Calculations on BaMnIrO6 (space group P312) with r2SCAN meta-GGA yield a V/N of 14.4 Å³/atom.

Calculations on Na2HgMoF4 (space group I4/mmm) with HSE06 hybrid DFT yield a calculated bandgap energy of 1.72 eV.

As measured, CdS (P63mc) has a volume of 25.12 Å³/atom (diffraction). Calculations on greenockite (CdS) with WC yield a V/N of 24.5 Å³/atom.

Calculations on the iron zirconium silicide Fe2ZrSi2 (space group I4/mmm) with GGA-PBEsol (remark: without LO-TO splitting) yield a highest optical phonon frequency at Γ of 468 1/cm.

As measured, InAs (F-43m) has a longitudinal speed of sound of 4.28 km/s, a transverse speed of sound of 2.35 km/s and a Debye temperature of 247 K (zinc blende). With GGA-PBEsol, we obtain for cubic InAs (space group F-43m) a longitudinal wave speed cL in a polycrystal of 4.037 km/s, a polycrystalline transverse sound velocity of 2.173 km/s and an elastic Debye temperature θD of 237.2 K.

With r²SCAN+rVV10, we obtain for the Ca-Ag compound Ca2Ag (space group Pnma) a heat of formation of -0.18 eV/atom.

With GFN1-xTB (tight binding), we obtain for a neutral Nb-on-Mo antisite defect (NbMo) in NbMoS2Se2 (space group P3m1) (24-atom supercell) a density of states within about 0.4 eV of the Fermi energy of 0.733 states/eV per atom.

Calculations on an atomically thin sheet of GeSb2S4 (double layer, interlayer rotation 180°, S over a subsurface S site) with DFT-LDA yield a density of states within about 0.2 eV of the Fermi energy of 0.131 states/eV per atom.

In experiments on CoCsO2 (Cmce), the Néel temperature is 423.7 K (by muon-spin relaxation). Calculations on β-CoCsO2 (transition: Néel) with PBE force theorem, Monte Carlo yield a force-theorem Neel temperature of 113 K.

Calculations on WSiAs (space group P4/nmm) (with the lattice vectors of NbSiAs) with r2SCAN meta-GGA yield a density of states within about 0.2 eV of the Fermi energy of 0.491 states/eV per atom, a ħω_p (directional average) of 4.150 eV, a basal-plane Drude plasma energy ħω_p of 4.391 eV, a c-axis Drude plasma frequency of 3.622 eV, a bulk resistivity × MFP, directional mean of 13.40 10⁻¹⁶ Ω m² and a basal-plane resistivity scaling figure of merit (ρ0λ) of 12.14 10⁻¹⁶ Ω m².

With GGA-PBEsol, we obtain for AlB2-type TiB2 (space group P6/mmm) a lowest ω_opt(Γ) (< 0 if imaginary) of 526.0 1/cm, a total EPC strength λ of 0.115 and a mean free path of electrons at 300 K of 41.09 nm.

Calculations on Si2GeSn (space group Fmm2) (under uniaxial strain of -1.5% in the [010] direction) with GGA-PBEsol yield a polycrystalline transverse sound velocity of 2.776 km/s and an elastic Debye temperature θD of 315.2 K.

With PBE+D3(BJ), we obtain for a sheet of CeLaTe6 (space group Amm2) (1 layer) a cleavage energy of 0.53 J m⁻².

With DFT-LDA, we obtain for zinc-blende BeS (space group F-43m) (+2.4% uniaxial strain along [111]) an electron effective mass of 0.36 m₀.

With GGA-PBE, we obtain for the cadmium zinc oxide CdZn5O6 (space group P3m1) (+1% biaxial strain parallel to (0001)) a calculated direct gap Eg,dir of 0.240 eV.

With r²SCAN with the coupling to phonons, we obtain for the Ba-Cd compound BaCd (space group Pm-3m) an electronic heat capacity coefficient γel (r2SCAN functional) of 4.81 mJ/(mol K²).

Calculations on Cd2ZnTe3 (space group I-4m2) with PET-OMAD-S (machine-learned potential) yield a G_VRH of 16.69 GPa, a VRH-averaged elastic modulus E of 44.31 GPa, an elastic modulus C11 of 68.22 GPa, an elastic modulus C12 of 23.34 GPa, an elastic modulus C13 of 36.14 GPa and an elastic modulus C33 of 56.55 GPa.

Calculations on LiLaInGa5 (space group P4/mmm) with GGA-PBE (remark: doubtful: it includes the strain energy of another functional's geometry) yield an enthalpy of mixing ΔH_mix from the P4/mmm end members LiLaIn6 and LiLaGa6 of 14.55 meV per atom.

With GGA-PBEsol, we obtain for the indium gallium nitride In3GaN4 (space group P-4m2) a G_VRH of 61.30 GPa, a VRH-averaged elastic modulus E of 161.2 GPa, an elastic modulus C11 of 246.9 GPa, an elastic modulus C12 of 64.03 GPa, an elastic modulus C13 of 123.0 GPa and an elastic modulus C33 of 195.7 GPa.

With DFT-LDA, we obtain for defect chalcopyrite Al2ZnSe4 (remark: doubtful: it includes the strain energy of another functional's geometry) a heat of formation of -0.80 eV/atom.

Calculations on NaAsNCl (space group R3m) with GGA-PBEsol yield a heat of formation of -0.37 eV/atom.

Calculations on MgCdIn2 (space group C2/m) with r2SCAN meta-GGA yield a heat of formation of -0.05 eV/atom.

Calculations on the Zn-Ga compound Zn8Ga (space group R-3m) with r2SCAN meta-GGA yield a heat of formation of 0.03 eV/atom.

Calculations on an atomically thin sheet of Sb2S3 (space group C2/m) (1-layer slab) with PBE+D3(BJ) yield a cleavage energy of 0.31 J m⁻².

With PET-OMat-S (machine-learned potential), we obtain for half-Heusler TiNiGe (space group F-43m) (at 3 GPa) an isotropic average of the lattice thermal conductivity tensor at 300 K of 21.36 W m-1 K-1 and a mean κ_lat of the monoisotopic crystal at T = 300 K of 23.53 W m-1 K-1.

Calculations on ThBaAt6 (space group P-31c) with r2SCAN meta-GGA yield a mass density of 5.87 g/cc and an energy relative to the most stable decomposition products of 7 meV per atom.

With r2SCAN meta-GGA, we obtain for the gallium aluminum tungsten oxide GaAlW2O8 (space group Cm) a V/N of 10.2 Å³/atom.

Calculations on C substituting for N (site 6 of 6) in YGa4AlN6 (space group P3m1) (16.7% C) with PBE0 yield a calculated energy separation between the highest filled and lowest empty states of 0.000 eV.

With r²SCAN fit to orders, we obtain for the lithium iron sulfide LiFeS2 (space group I-42d) (transition: Néel) a θCW (fit to energies of magnetic configurations) of -2368 K, a spin-wave bandwidth (total-energy mapping method) of 192 meV and a magnon velocity vm by energy-mapping analysis of 72.3 km/s.

Calculations on the Ru-Rh-Al compound RuRhAl2 (space group P4/mmm) (superlattice with 1/1 periodicity) with r2SCAN meta-GGA yield a ρ(300 K) of 5.4 μΩ cm.

With r2SCAN meta-GGA, we obtain for the lead manganese oxide PbMnO3 (space group Fd-3m) a highest magnetic moment on any atom of 2.42 Bohr magnetons, a magnetisation μ0M of 0.50 T, an abs((N_↑ − N_↓)/(N_↑ + N_↓)) at EF of 89 % and an energy of the lowest non-ferromagnetic order relative to the ferromagnetic state of 12 meV per magnetic atom.

With HSE06 hybrid DFT, we obtain for the rubidium thallium lutetium fluoride Rb2TlLuF6 (space group P1) a calculated min. direct gap of 6.54 eV, a mass density of 5.19 g/cc and an energy relative to the most stable decomposition products of 6 meV per atom.